First-principles data

formula; symmetry; system; experimental value; method; remark; result
CsPbBr2Cl; P4/mmm, no. 123; -; -; r2SCAN; -; hole mass (harmonic mean over directions) 0.189 m_e
nitratine (NaNO3); R-3c, no. 167; neutral missing N atom, 30-atom simulation cell, with respect to the elemental phases; -; r2SCAN; -; defect formation energy 2.95 eV
NaLiSi2C4; P3m1, no. 156; -; -; r2SCAN+rVV10 with independent particles and HSE06's gap, where absorption reaches 1 per μm; -; photon energy at which absorption reaches 1 per μm 2.24 eV
LaAcTe; I4/mmm, no. 139; -; -; PBEsol with the coupling to phonons; -; Sommerfeld coefficient γ 14.26 mJ/(mol K²)
hausmannite (Mn3O4); -; double counting: following, kelvin: 600; -; PBEsol+DMFT at 600 K, paramagnetic; -; "gap of the paramagnet by DMFT 2.3 eV; paramagnet's largest lasting local moment along one axis by DMFT 4.8 μB; largest instantaneous local moment along one axis by DMFT 4.83 μB"
K2PdC2; P-3m1; +1% uniaxial strain along [0001]; unstrained K2PdC2 (P-3m1): highest zone-centre phonon 1850 cm⁻¹ (powder, Raman); PBEsol; without LO-TO splitting; top optical phonon 1803 cm⁻¹
CsRbSr2F6; R3, no. 146; -; -; r2SCAN; -; energy of formation -3.62 eV per atom
HBO2; P4_1, no. 76; -; HBO2 (cubic, P-43n): density 2.487 g/cm³ (single crystal); r2SCAN+rVV10; -; "density 2.76 g/cm³; energy above competing phases 58 meV/atom; cohesive energy 5.56 eV/atom"
CdTe; -; at p = 1.5 GPa; CdTe (zincblende, F-43m) at ambient pressure: electron mass 0.11 m_e (300 K); PBEsol; -; mean electron mass 0.06 electron masses
KCuCoO3; C2/c; -; -; r2SCAN; -; energy above competing phases 95 meV/atom
Li5AlSi2; P-4m2; -; -; PBE; -; volume 14.3 Å³ per atom
HfSiC2; P3m1, no. 156; -; -; PET-MAD-S 1.6 (machine-learned potential); -; energy of formation -0.22 eV per atom
Si; -; -; smallest direct gap 3.4 eV (298 K, at Γ); PBE; -; theoretical smallest direct gap 2.560 eV
CoTi2; Fm-3m; -; CoTi2 (Fd-3m): volume 12.70 Å³/atom (diffraction); PET-OMat-S (machine-learned potential); -; volume 16.2 Å³ per atom
Ba2BiSbAs; Imm2, no. 44; -; -; r2SCAN+rVV10; -; "density 6.64 g/cm³; energy above competing phases 28 meV/atom; cohesive energy 3.60 eV/atom; states at Fermi level 0.41 per eV per atom"
NaSrFeIrO6; R3, no. 146; -; -; r2SCAN+U; -; theoretical least direct gap 0.58 eV
c-BP; -; -; volume 11.68 Å³/atom (diffraction); PBEsol+D3(BJ); -; volume 11.3 Å³ per atom
Zn3NbN4; P-43m, no. 215; -; -; r2SCAN; -; energy of formation -0.33 eV per atom
ZrSi2; Fddd, no. 70; -; ZrSi2 (Cmcm): volume 16.71 Å³/atom (diffraction); PBEsol; -; volume 16.2 Å³ per atom
Ag2SnTe3; Imm2; -; -; r2SCAN; -; volume 33.6 Å³ per atom
orthorhombic CsAgCl2; -; -; volume 29.84 Å³/atom (diffraction); rev-vdW-DF2; -; volume 29.4 Å³ per atom
LuHO; F-43m, no. 216; -; -; r2SCAN+rVV10; -; energy of formation -2.52 eV per atom
ScZr2O5Br; Pmn21; -; -; r2SCAN+D4; -; energy of formation -3.53 eV per atom
Nb2O5; P2/m; -; a = 21.08, b = 3.83, c = 19.33 Å (298 K, powder X-ray diffraction, on the paper's own axes), density 4.55 g/cm³ (H-Nb2O5); r2SCAN; -; "lattice constant a 3.833 Å; lattice constant b 3.852 Å; lattice constant c 6.782 Å; density 4.568 g/cm³; mean distance to the nearest neighbour 1.922 Å; β of the conventional cell 105.2 °"